DFT results

- orthorhombic Pb4CdTe5 (Immm, no. 71): TASK computed energy gap 0.8 eV
- monoclinic CaC2 (P2, no. 3): r2SCANh computed energy gap 1.6 eV
- GaBAs2 (R3m): LDA computed energy gap 0.3 eV
- Pd2AgZn (P4/mmm): HSE12s computed energy gap 0.0 eV
- KRhO2 (Fd-3m): HSE06 computed energy gap 3.3 eV
- cubic Cs2RbVBr6 (Fm-3m, no. 225): HSE06 computed energy gap 2.9 eV
- tetragonal Cs2SrMgI2Br4 (I4/mmm, no. 139), constrained to the Cs2CaMgI2Br4 lattice: PBEsol+D3 computed energy gap 3.8 eV
- orthorhombic Y2RuO5 (Pnma, no. 62): r²SCAN computed energy gap 0.2 eV
- monoclinic TaNi2TeSe2 (P2_1/m, no. 11): HSE06 computed energy gap 0.0 eV
- Na3Cr3VO8 (C2): HSE06 computed energy gap 2.9 eV
- tetragonal SrCrAmO4 (I4mm, no. 107): HSE06 computed energy gap 2.7 eV
- tetragonal Ni5GaP (P4/mmm, no. 123), (100) biaxial strain, ε = -0.8%: HSE06 computed energy gap 0.0 eV
- rhombohedral V4Mo (R-3m, no. 166), under 4 GPa: HSE06 computed energy gap 0.0 eV
- PrNb3O9 (P21/c): HSE06 (remark: 4f levels left out) computed energy gap 4.5 eV
- tetragonal BaAl2Sn2 (P4/nmm, no. 129): HSE06 computed energy gap 0.0 eV
- cubic Cs2NaInH6 (Fm-3m, no. 225), under 1.5 GPa: GW (G0W0 from HSE06) computed energy gap 3.5 eV
- orthorhombic Ba4Ag3Ga (Pmm2, no. 25): r²SCAN computed energy gap 0.0 eV
- tetragonal LaSb (P4/mmm, no. 123): r2SCAN+rVV10 computed energy gap 0.0 eV [lab value: LaSb (NaCl type, Fm-3m): band gap = 0 eV (a metal, no gap)]
- BaPdRuO6 (P312): HSE06 computed energy gap 0.8 eV
- tetragonal Hf4GaSi (I422, no. 97): HSEsol+SOC computed energy gap 0.0 eV
- monoclinic GaIn2B2N5 (Cm, no. 8): r²SCAN computed energy gap 1.4 eV
- tetragonal CaAl2Se4 (I-42m, no. 121): HSE06 computed energy gap 2.7 eV
- orthorhombic YBO3 (Pnma, no. 62): HSE06 computed energy gap 6.5 eV
- C-type Lu2Si2O7, under 4.5 GPa: TM computed energy gap 4.6 eV [lab value: Lu2Si2O7 (C2/m) at ambient pressure: optical gap = 7.15 eV (10 K, exciton peak in synchrotron VUV luminescence excitation)]